Calculated properties

Calculations on Nd₃MnAlS₇ (space group P6₃) with DFT-r2SCAN yield a molar heat capacity at constant volume at 50 K of 72 J/(mol K), a molar heat capacity at constant volume at 100 K of 164 J/(mol K), a molar heat capacity at constant volume at 200 K of 246 J/(mol K), a molar heat capacity at constant volume at 298 K of 272 J/(mol K), a molar heat capacity at constant volume at 600 K of 292 J/(mol K) and a molar heat capacity at constant volume at 1000 K of 296 J/(mol K).
With DFT-r2SCAN, we obtain for TiGeO₄ (space group P2₁/c) a molar heat capacity at constant volume at 50 K of 9.0 J/(mol K), a molar heat capacity at constant volume at 100 K of 33.0 J/(mol K), a molar heat capacity at constant volume at 200 K of 79.8 J/(mol K), a molar heat capacity at constant volume at 298 K of 106.8 J/(mol K), a molar heat capacity at constant volume at 600 K of 136.2 J/(mol K) and a molar heat capacity at constant volume at 1000 K of 144.6 J/(mol K).
Calculations on CaSnF₆ (space group R3̄) with DFT-r2SCAN yield a molar heat capacity at constant volume at 50 K of 44.8 J/(mol K), a molar heat capacity at constant volume at 100 K of 92.0 J/(mol K), a molar heat capacity at constant volume at 200 K of 144.0 J/(mol K), a molar heat capacity at constant volume at 298 K of 168.0 J/(mol K), a molar heat capacity at constant volume at 600 K of 190.4 J/(mol K) and a molar heat capacity at constant volume at 1000 K of 196.0 J/(mol K).
Calculations on Ba₂CoInO₅ (space group P2₁) with r²SCAN+U yield a molar heat capacity at constant volume at 50 K of 45.9 J/(mol K), a molar heat capacity at constant volume at 100 K of 99.9 J/(mol K), a molar heat capacity at constant volume at 200 K of 163.8 J/(mol K), a molar heat capacity at constant volume at 298 K of 190.8 J/(mol K), a molar heat capacity at constant volume at 600 K of 215.1 J/(mol K) and a molar heat capacity at constant volume at 1000 K of 220.5 J/(mol K).
Calculations on ZnRuSbO6 (space group P42nm) with DFT-r2SCAN yield a molar heat capacity at constant volume at 50 K of 19.8 J/(mol K), a molar heat capacity at constant volume at 100 K of 63.0 J/(mol K), a molar heat capacity at constant volume at 200 K of 129.6 J/(mol K), a molar heat capacity at constant volume at 298 K of 167.4 J/(mol K), a molar heat capacity at constant volume at 600 K of 207.0 J/(mol K) and a molar heat capacity at constant volume at 1000 K of 217.8 J/(mol K).
Calculations on Rh₂Sn (space group Pnma) with DFT-r2SCAN yield a molar heat capacity at constant volume at 50 K of 24.3 J/(mol K), a molar heat capacity at constant volume at 100 K of 51.9 J/(mol K), a molar heat capacity at constant volume at 200 K of 67.5 J/(mol K), a molar heat capacity at constant volume at 298 K of 71.4 J/(mol K), a molar heat capacity at constant volume at 600 K of 74.1 J/(mol K) and a molar heat capacity at constant volume at 1000 K of 74.4 J/(mol K).
With r²SCAN+U, we obtain for Ca2MnTa2O8 (space group C2/c) a molar heat capacity at constant volume at 50 K of 44 J/(mol K), a molar heat capacity at constant volume at 100 K of 110 J/(mol K), a molar heat capacity at constant volume at 200 K of 203 J/(mol K), a molar heat capacity at constant volume at 298 K of 251 J/(mol K), a molar heat capacity at constant volume at 600 K of 302 J/(mol K) and a molar heat capacity at constant volume at 1000 K of 316 J/(mol K).
Calculations on MnPSe₄ (space group C2/m) with r²SCAN+rVV10 yield a molar heat capacity at constant volume at 50 K of 38.4 J/(mol K), a molar heat capacity at constant volume at 100 K of 90.0 J/(mol K), a molar heat capacity at constant volume at 200 K of 128.4 J/(mol K), a molar heat capacity at constant volume at 298 K of 139.2 J/(mol K), a molar heat capacity at constant volume at 600 K of 147.0 J/(mol K) and a molar heat capacity at constant volume at 1000 K of 148.8 J/(mol K).
With r²SCAN+rVV10, we obtain for BeCdSn₂As₄ (space group I4̄) a molar heat capacity at constant volume at 50 K of 63.2 J/(mol K), a molar heat capacity at constant volume at 100 K of 120.0 J/(mol K), a molar heat capacity at constant volume at 200 K of 167.2 J/(mol K), a molar heat capacity at constant volume at 298 K of 182.4 J/(mol K), a molar heat capacity at constant volume at 600 K of 195.2 J/(mol K) and a molar heat capacity at constant volume at 1000 K of 197.6 J/(mol K).
In experiments on MoO3 (Pnma), the heat capacity is 77.14 J/(mol K) (273 K). With r²SCAN+rVV10, we obtain for molybdenum trioxide-II (MoO3) (space group P2₁/m) a molar heat capacity at constant volume at 50 K of 10.4 J/(mol K), a molar heat capacity at constant volume at 100 K of 30.4 J/(mol K), a molar heat capacity at constant volume at 200 K of 57.6 J/(mol K), a molar heat capacity at constant volume at 298 K of 71.6 J/(mol K), a molar heat capacity at constant volume at 600 K of 89.6 J/(mol K) and a molar heat capacity at constant volume at 1000 K of 95.6 J/(mol K).
With r²SCAN+rVV10, we obtain for ethylenediammonium tetrachlorocadmate (C2H10CdCl4N2) (space group P2₁/c) a molar heat capacity at constant volume at 50 K of 72 J/(mol K), a molar heat capacity at constant volume at 100 K of 137 J/(mol K), a molar heat capacity at constant volume at 200 K of 188 J/(mol K), a molar heat capacity at constant volume at 298 K of 217 J/(mol K), a molar heat capacity at constant volume at 600 K of 296 J/(mol K) and a molar heat capacity at constant volume at 1000 K of 365 J/(mol K).
Calculations on TlCrF4 (space group C2/c) with r²SCAN+U yield a molar heat capacity at constant volume at 50 K of 38.4 J/(mol K), a molar heat capacity at constant volume at 100 K of 71.4 J/(mol K), a molar heat capacity at constant volume at 200 K of 109.2 J/(mol K), a molar heat capacity at constant volume at 298 K of 126.6 J/(mol K), a molar heat capacity at constant volume at 600 K of 142.8 J/(mol K) and a molar heat capacity at constant volume at 1000 K of 147.0 J/(mol K).
With DFT-r2SCAN, we obtain for CeHf₇O₁₆ (space group P1) a molar heat capacity at constant volume at 50 K of 70 J/(mol K), a molar heat capacity at constant volume at 100 K of 187 J/(mol K), a molar heat capacity at constant volume at 200 K of 362 J/(mol K), a molar heat capacity at constant volume at 298 K of 458 J/(mol K), a molar heat capacity at constant volume at 600 K of 554 J/(mol K) and a molar heat capacity at constant volume at 1000 K of 583 J/(mol K).
In the lab, LaCrO3 (Pnma) shows a heat capacity of 110.53 J/(mol K) (300 K). Calculations on lanthanum chromite (LaCrO3) (space group R3̄c) with r²SCAN+U yield a molar heat capacity at constant volume at 50 K of 15.5 J/(mol K), a molar heat capacity at constant volume at 100 K of 41.0 J/(mol K), a molar heat capacity at constant volume at 200 K of 78.5 J/(mol K), a molar heat capacity at constant volume at 298 K of 97.5 J/(mol K), a molar heat capacity at constant volume at 600 K of 116.5 J/(mol K) and a molar heat capacity at constant volume at 1000 K of 121.5 J/(mol K).
Calculations on CrSnF₄ (space group C2/c) with r²SCAN+U yield a molar heat capacity at constant volume at 50 K of 33.6 J/(mol K), a molar heat capacity at constant volume at 100 K of 73.8 J/(mol K), a molar heat capacity at constant volume at 200 K of 115.8 J/(mol K), a molar heat capacity at constant volume at 298 K of 131.4 J/(mol K), a molar heat capacity at constant volume at 600 K of 144.6 J/(mol K) and a molar heat capacity at constant volume at 1000 K of 147.6 J/(mol K).
With r²SCAN+rVV10, we obtain for cesium magnesium iodide (CsMgI3) (space group P6₃/mmc) a molar heat capacity at constant volume at 50 K of 80.5 J/(mol K), a molar heat capacity at constant volume at 100 K of 106.0 J/(mol K), a molar heat capacity at constant volume at 200 K of 119.0 J/(mol K), a molar heat capacity at constant volume at 298 K of 122.0 J/(mol K), a molar heat capacity at constant volume at 600 K of 124.0 J/(mol K) and a molar heat capacity at constant volume at 1000 K of 124.5 J/(mol K).
With DFT-r2SCAN, we obtain for PtSiSb (space group P2₁/c) a molar heat capacity at constant volume at 50 K of 18.9 J/(mol K), a molar heat capacity at constant volume at 100 K of 42.0 J/(mol K), a molar heat capacity at constant volume at 200 K of 61.8 J/(mol K), a molar heat capacity at constant volume at 298 K of 68.1 J/(mol K), a molar heat capacity at constant volume at 600 K of 73.2 J/(mol K) and a molar heat capacity at constant volume at 1000 K of 74.1 J/(mol K).
As measured, NbAs (I41md) has a heat capacity of 46.08 J/(mol K) (Weyl semimetal phase, single crystal, 300 K, thermal relaxation calorimetry). With DFT-r2SCAN, we obtain for niobium arsenide (NbAs) (space group I4₁md) a molar heat capacity at constant volume at 50 K of 7.4 J/(mol K), a molar heat capacity at constant volume at 100 K of 25.8 J/(mol K), a molar heat capacity at constant volume at 200 K of 41.4 J/(mol K), a molar heat capacity at constant volume at 298 K of 45.8 J/(mol K), a molar heat capacity at constant volume at 600 K of 48.8 J/(mol K) and a molar heat capacity at constant volume at 1000 K of 49.4 J/(mol K).
With r²SCAN+U, we obtain for Rb2NiF6 (space group Fm-3m) a molar heat capacity at constant volume at 50 K of 62.1 J/(mol K), a molar heat capacity at constant volume at 100 K of 107.1 J/(mol K), a molar heat capacity at constant volume at 200 K of 160.2 J/(mol K), a molar heat capacity at constant volume at 298 K of 187.2 J/(mol K), a molar heat capacity at constant volume at 600 K of 213.3 J/(mol K) and a molar heat capacity at constant volume at 1000 K of 220.5 J/(mol K).
Calculations on RbFe2S3 (space group Cmcm) with DFT-r2SCAN yield a molar heat capacity at constant volume at 50 K of 48.0 J/(mol K), a molar heat capacity at constant volume at 100 K of 84.6 J/(mol K), a molar heat capacity at constant volume at 200 K of 122.4 J/(mol K), a molar heat capacity at constant volume at 298 K of 135.6 J/(mol K), a molar heat capacity at constant volume at 600 K of 145.8 J/(mol K) and a molar heat capacity at constant volume at 1000 K of 148.2 J/(mol K).
Calculations on orthorhombic bismuth metasilicate (Bi2SiO5) (space group Cmc2₁) with DFT-r2SCAN yield a molar heat capacity at constant volume at 50 K of 37.6 J/(mol K), a molar heat capacity at constant volume at 100 K of 74.4 J/(mol K), a molar heat capacity at constant volume at 200 K of 123.2 J/(mol K), a molar heat capacity at constant volume at 298 K of 150.4 J/(mol K), a molar heat capacity at constant volume at 600 K of 182.4 J/(mol K) and a molar heat capacity at constant volume at 1000 K of 192.8 J/(mol K).
With r²SCAN+rVV10, we obtain for ordered Rb₀.₅K₀.₅NaS (space group P4mm) a molar heat capacity at constant volume at 50 K of 26.1 J/(mol K), a molar heat capacity at constant volume at 100 K of 51.6 J/(mol K), a molar heat capacity at constant volume at 200 K of 67.2 J/(mol K), a molar heat capacity at constant volume at 298 K of 71.4 J/(mol K), a molar heat capacity at constant volume at 600 K of 73.8 J/(mol K) and a molar heat capacity at constant volume at 1000 K of 74.4 J/(mol K).
Calculations on CuMg₁₄AlO₁₆ (space group Pmmm) with DFT-r2SCAN yield a molar heat capacity at constant volume at 50 K of 29 J/(mol K), a molar heat capacity at constant volume at 100 K of 150 J/(mol K), a molar heat capacity at constant volume at 200 K of 438 J/(mol K), a molar heat capacity at constant volume at 298 K of 592 J/(mol K), a molar heat capacity at constant volume at 600 K of 736 J/(mol K) and a molar heat capacity at constant volume at 1000 K of 774 J/(mol K).
With r²SCAN+U, we obtain for TiTaVO₆ (space group P4₂nm) a molar heat capacity at constant volume at 50 K of 20.7 J/(mol K), a molar heat capacity at constant volume at 100 K of 61.2 J/(mol K), a molar heat capacity at constant volume at 200 K of 131.4 J/(mol K), a molar heat capacity at constant volume at 298 K of 169.2 J/(mol K), a molar heat capacity at constant volume at 600 K of 207.0 J/(mol K) and a molar heat capacity at constant volume at 1000 K of 217.8 J/(mol K).
With DFT-r2SCAN, we obtain for PdAu2F8 (space group P21/c) a molar heat capacity at constant volume at 50 K of 65 J/(mol K), a molar heat capacity at constant volume at 100 K of 126 J/(mol K), a molar heat capacity at constant volume at 200 K of 197 J/(mol K), a molar heat capacity at constant volume at 298 K of 230 J/(mol K), a molar heat capacity at constant volume at 600 K of 262 J/(mol K) and a molar heat capacity at constant volume at 1000 K of 270 J/(mol K).
Calculations on melilite-type barium magnesium disilicate (Ba2MgSi2O7) with DFT-r2SCAN yield a molar heat capacity at constant volume at 50 K of 42 J/(mol K), a molar heat capacity at constant volume at 100 K of 97 J/(mol K), a molar heat capacity at constant volume at 200 K of 169 J/(mol K), a molar heat capacity at constant volume at 298 K of 212 J/(mol K), a molar heat capacity at constant volume at 600 K of 268 J/(mol K) and a molar heat capacity at constant volume at 1000 K of 287 J/(mol K).
Calculations on CaSmCuO₃Cl (space group P4/nmm) with DFT-r2SCAN yield a molar heat capacity at constant volume at 50 K of 28.7 J/(mol K), a molar heat capacity at constant volume at 100 K of 77.0 J/(mol K), a molar heat capacity at constant volume at 200 K of 127.4 J/(mol K), a molar heat capacity at constant volume at 298 K of 148.4 J/(mol K), a molar heat capacity at constant volume at 600 K of 167.3 J/(mol K) and a molar heat capacity at constant volume at 1000 K of 171.5 J/(mol K).
With DFT-r2SCAN, we obtain for iron thiogallate (FeGa2S4) (space group I4̄2m) a molar heat capacity at constant volume at 50 K of 37.1 J/(mol K), a molar heat capacity at constant volume at 100 K of 83.3 J/(mol K), a molar heat capacity at constant volume at 200 K of 136.5 J/(mol K), a molar heat capacity at constant volume at 298 K of 155.4 J/(mol K), a molar heat capacity at constant volume at 600 K of 169.4 J/(mol K) and a molar heat capacity at constant volume at 1000 K of 172.9 J/(mol K).
Calculations on indium(II) chloride (InCl2) (space group Pnna) with r²SCAN+rVV10 yield a molar heat capacity at constant volume at 50 K of 40.8 J/(mol K), a molar heat capacity at constant volume at 100 K of 56.1 J/(mol K), a molar heat capacity at constant volume at 200 K of 67.5 J/(mol K), a molar heat capacity at constant volume at 298 K of 71.1 J/(mol K), a molar heat capacity at constant volume at 600 K of 73.8 J/(mol K) and a molar heat capacity at constant volume at 1000 K of 74.4 J/(mol K).
Measurements on Bi2O3 (monoclinic, P21/c) find a heat capacity of 113.5 J/(mol K) (298 K). With DFT-r2SCAN, we obtain for bismuth oxide (Bi2O3) (space group P2₁/c) a molar heat capacity at constant volume at 50 K of 34.0 J/(mol K), a molar heat capacity at constant volume at 100 K of 60.0 J/(mol K), a molar heat capacity at constant volume at 200 K of 91.0 J/(mol K), a molar heat capacity at constant volume at 298 K of 106.0 J/(mol K), a molar heat capacity at constant volume at 600 K of 119.0 J/(mol K) and a molar heat capacity at constant volume at 1000 K of 122.5 J/(mol K).
Calculations on K₂Nb₃O₅Cl₇ (space group C2/c) with DFT-r2SCAN yield a molar heat capacity at constant volume at 50 K of 129 J/(mol K), a molar heat capacity at constant volume at 100 K of 231 J/(mol K), a molar heat capacity at constant volume at 200 K of 328 J/(mol K), a molar heat capacity at constant volume at 298 K of 367 J/(mol K), a molar heat capacity at constant volume at 600 K of 406 J/(mol K) and a molar heat capacity at constant volume at 1000 K of 416 J/(mol K).
Calculations on Mg₂BN₂Cl (space group Pbca) with DFT-r2SCAN yield a molar heat capacity at constant volume at 50 K of 17.4 J/(mol K), a molar heat capacity at constant volume at 100 K of 47.4 J/(mol K), a molar heat capacity at constant volume at 200 K of 87.0 J/(mol K), a molar heat capacity at constant volume at 298 K of 107.4 J/(mol K), a molar heat capacity at constant volume at 600 K of 132.0 J/(mol K) and a molar heat capacity at constant volume at 1000 K of 141.6 J/(mol K).